DFT results

formula  symmetry  system  experiment  method  remark  result
SrFeAlSe4  P4/nbm  -  -  PBEsol+SOC  -  electronic DOS in a window of about ±0.4 eV centered on the Fermi energy 0.435 states/eV per atom; highest spin moment of any atom 3.446 μ_B; max. abs. orbital moment on a single atom 0.069 μ_B
Nb5WC2N4  P3m1  -  -  rev-vdW-DF2  -  electronic DOS in a window of about ±0.4 eV centered on the Fermi energy 0.290 states/eV per atom
Sc2Zr3Ti3P4  Pmn21  SL with (m, n) = (2, 2)  -  OFR2  -  electronic DOS in a window of about ±0.4 eV centered on the Fermi energy 0.706 states/eV per atom
In3B3N4As2  Amm2  -  -  vdW-DF-cx  doubtful  electronic DOS in a window of about ±0.4 eV centered on the Fermi energy 0.190 states/eV per atom
FeCo3Ni3  P63/m  -  -  HSE06  -  electronic DOS in a window of about ±0.4 eV centered on the Fermi energy 0.400 states/eV per atom; DOS spin polarization near EF -46.31 %; highest spin moment of any atom 3.236 μ_B
MoCoNi2Si5  I-4m2  titanium atom occupying a molybdenum lattice site, 1 out of 5  -  AM05  -  electronic DOS in a window of about ±0.4 eV centered on the Fermi energy 0.423 states/eV per atom
Mn3Pt5  P2/m  +0.5% biaxial strain parallel to (001)  -  PBEsol  -  electronic DOS in a window of about ±0.4 eV centered on the Fermi energy 0.684 states/eV per atom; highest spin moment of any atom 3.629 μ_B; strain energy 0.787 meV atom⁻¹; mean in-plane stress σ∥ (positive = tensile) 1.825 GPa
Ti3Co2Si3  Cmcm  [010] axis strained by +2.4%, remaining dimensions unchanged  -  PBEsol  -  electronic DOS in a window of about ±0.4 eV centered on the Fermi energy 0.802 states/eV per atom; strain energy 6.110 meV atom⁻¹; longitudinal stress in uniaxial tension (+) or compression (−) 6.378 GPa
Chevrel-phase SrMo6Se8  -  chromium atom occupying a molybdenum lattice site, 1 out of 12  -  r²SCAN  -  electronic DOS in a window of about ±0.4 eV centered on the Fermi energy 0.380 states/eV per atom
ZrNb2MoS8  Cm  -  -  r²SCAN+D3(BJ)  -  electronic DOS in a window of about ±0.4 eV centered on the Fermi energy 0.514 states/eV per atom
W2AuSe4  Fd-3m  -  -  r²SCAN+SOC  doubtful: the cells may be in different spin or electronic states, so their differences needn't come from the stated change  electronic DOS in a window of about ±0.4 eV centered on the Fermi energy 0.844 states/eV per atom
LaIrRhO6  P312  -  -  PBEsol  not the ground state  electronic DOS in a window of about ±0.4 eV centered on the Fermi energy 0.611 states/eV per atom; DOS spin polarization near EF -10.97 %; highest spin moment of any atom 1.030 μ_B; E_mix (ref. LaIr2O6 and LaRh2O6, both P-31m) -22.14 meV atom⁻¹
InBi (indium bismuthide)  P4/nmm  lithium atom occupying an indium lattice site, 1 out of 16  -  PBEsol  -  electronic DOS in a window of about ±0.4 eV centered on the Fermi energy 0.388 states/eV per atom
W2FeB2  P4/mbm  carbon atom occupying a boron lattice site, 1 out of 12  -  TM  -  electronic DOS in a window of about ±0.4 eV centered on the Fermi energy 0.468 states/eV per atom; DOS spin polarization near EF -18.20 %; total spin magnetic moment of the cell 10.59 μ_B; highest spin moment of any atom 1.665 μ_B
cubic chromium nitride  -  -  ordered moment 2.4 μB (for Cr, in the orthorhombic phase below the Néel point, by neutron diffraction)  LDA  not the ground state  electronic DOS in a window of about ±0.4 eV centered on the Fermi energy 1.096 states/eV per atom; DOS spin polarization near EF 48.22 %; highest spin moment of any atom 2.010 μ_B
Mg2NbRh4In  P4/mmm  -  -  PBEsol  -  electronic DOS in a window of about ±0.4 eV centered on the Fermi energy 0.331 states/eV per atom
Ni2Cu4Al9  P-3m1  neutral interstitial nickel, 45-atom host supercell  -  HSE06  -  electronic DOS in a window of about ±0.4 eV centered on the Fermi energy 0.188 states/eV per atom
Sb3AsTe3  C2/m  neutral As vacancy, 42-atom cell  -  rVV10  -  electronic DOS in a window of about ±0.4 eV centered on the Fermi energy 0.284 states/eV per atom
YbMgSi  Pnma  Cd substituting for Mg, 1 in 8  -  optB86b-vdW  -  electronic DOS in a window of about ±0.4 eV centered on the Fermi energy 0.168 states/eV per atom
Mg4Zn3  P6/mmm  cadmium atom occupying a magnesium lattice site (14-fold site), 1 out of 24  -  r²SCAN+D3(BJ)-ATM  -  electronic DOS in a window of about ±0.4 eV centered on the Fermi energy 0.285 states/eV per atom
CoNiB  Fmmm  -  -  r²SCAN  -  electronic DOS in a window of about ±0.4 eV centered on the Fermi energy 0.766 states/eV per atom; DOS spin polarization near EF -48.53 %; highest spin moment of any atom 1.442 μ_B
Hf7C2N5  I4/mmm  -  -  AM05  -  electronic DOS in a window of about ±0.4 eV centered on the Fermi energy 0.246 states/eV per atom
Ta6CrOsRu4  Immm  external pressure of 6 GPa  -  r²SCAN  -  electronic DOS in a window of about ±0.4 eV centered on the Fermi energy 0.805 states/eV per atom
Ba2Ga3Al4Si  P-4m2  -  -  r²SCAN  doubtful  electronic DOS in a window of about ±0.4 eV centered on the Fermi energy 0.203 states/eV per atom
ZrTiSe4  P2/m  C substituting for Se (next to 1 Ti and 2 Zr), 1 in 16  -  r²SCAN+rVV10  -  electronic DOS in a window of about ±0.4 eV centered on the Fermi energy 0.318 states/eV per atom
Hf3Ti3Au2  Pmmm  SL with (m, n) = (1, 1)  -  MGGAC  -  electronic DOS in a window of about ±0.4 eV centered on the Fermi energy 0.861 states/eV per atom
KBa3Nb4O12  P4/mmm  -  -  SCAN+rVV10  -  electronic DOS in a window of about ±0.4 eV centered on the Fermi energy 0.229 states/eV per atom
TaW3Se8  P-6m2  -1.6% biaxial strain in the (0001) plane  -  r²SCAN+rVV10  -  electronic DOS in a window of about ±0.4 eV centered on the Fermi energy 0.216 states/eV per atom
Sc12CuIn3  P4/mmm  Pb substituting for In (site 1 of 2), 1 in 6  -  r²SCAN  -  electronic DOS in a window of about ±0.4 eV centered on the Fermi energy 0.915 states/eV per atom; total spin magnetic moment of the cell 12.47 μ_B; highest spin moment of any atom 0.646 μ_B
BaAu3Ga2  P6/mmm  Pt substituting for Au, 1 in 18  -  PBEsol  -  electronic DOS in a window of about ±0.4 eV centered on the Fermi energy 0.431 states/eV per atom
YSc2AlC  P4/mmm  -  -  HSE06  -  electronic DOS in a window of about ±0.4 eV centered on the Fermi energy 0.174 states/eV per atom
Heusler Co2MnGa  -  molybdenum atom occupying a cobalt lattice site, 1 out of 16  -  PBEsol  doubtful  electronic DOS in a window of about ±0.4 eV centered on the Fermi energy 0.751 states/eV per atom; DOS spin polarization near EF 48.09 %; total spin magnetic moment of the cell 29.89 μ_B; highest spin moment of any atom 2.647 μ_B